SrSc2O4 [Cmcm] by r2SCAN meta-GGA → volume per atom 12.6 Å³ per atom
W2Mo2Se3S5 [Cm] by HSE06+D3(BJ) → volume per atom 17.5 Å³ per atom
Cu9BaGe4 [I4/mcm] by r2SCAN meta-GGA → volume per atom 14.6 Å³ per atom [experiment: volume 14.91 Å³/atom (diffraction)]
HfRaN2 [P4/nmm] by r2SCAN+rVV10 → volume per atom 18.5 Å³ per atom
Ga3RhY4 [Pmm2] by r2SCAN meta-GGA → volume per atom 23.2 Å³ per atom
Sc2CuO [R3m], (0001)-plane biaxial strain: +3% by r2SCAN+rVV10 → volume per atom 14.9 Å³ per atom
Al2Rh3Ir3 [Pmmm] by DFT-LDA → volume per atom 13.5 Å³ per atom
Au4Ag3La2 [Fmmm] by r2SCAN meta-GGA → volume per atom 21.6 Å³ per atom
Zn4Mg2S2TeSe3 [C2] by DFT (PBEsol) → volume per atom 23.3 Å³ per atom
Nb3Ta3Sb2 [Pmm2] by r2SCAN meta-GGA → volume per atom 18.4 Å³ per atom
cupric oxide (CuO) [P4_2/mmc] by r2SCAN meta-GGA → volume per atom 10.7 Å³ per atom [experiment: CuO (C2/c): volume 10.11 Å³/atom (diffraction)]
Ni2In-type strontium hydride by SevenNet-l3i5 (machine-learned potential) → volume per atom 14.0 Å³ per atom [experiment: SrH2 (Pnma): volume 14.93 Å³/atom (293 K, diffraction)]
PtMn3 [P-4m2] by r2SCAN meta-GGA → volume per atom 14.6 Å³ per atom [experiment: PtMn3 (Pm-3m): volume 14.08 Å³/atom (diffraction)]
Ti3N [R-3c] by DFT (PBEsol) → volume per atom 13.4 Å³ per atom
praseodymium formate (Pr(HCO2)3) [R3m] by r2SCAN meta-GGA → volume per atom 10.4 Å³ per atom [experiment: volume 10.25 Å³/atom (296 K, diffraction)]
Ag2SiSn [P4/mmm] by r2SCAN+SOC → volume per atom 19.1 Å³ per atom
PtAl3Mo4 [Fmm2] by SevenNet-l3i5 (machine-learned potential) → volume per atom 15.5 Å³ per atom
Ga10Cu3FeBa2 [Cm], at 5 GPa by PET-OMAD-S (machine-learned potential) → volume per atom 17.0 Å³ per atom
GaZr4Hf2Sb2 [Amm2] by r2SCAN meta-GGA → volume per atom 21.7 Å³ per atom
AlKTe2 [I4/mcm] by r2SCAN+rVV10 → volume per atom 31.7 Å³ per atom
GaAgY [C2/m] by DFT (PBEsol) → volume per atom 20.4 Å³ per atom
HgZn2Co3Zr3 [Amm2] by SevenNet-l3i5 (machine-learned potential) → volume per atom 16.3 Å³ per atom
C49 hafnium disilicide, at 8 GPa by r2SCAN meta-GGA → volume per atom 15.3 Å³ per atom [experiment: HfSi2 (Cmcm) at ambient pressure: volume 16.23 Å³/atom (diffraction)]
In3Ba8 [Pm-3m] by r2SCAN meta-GGA → volume per atom 54.9 Å³ per atom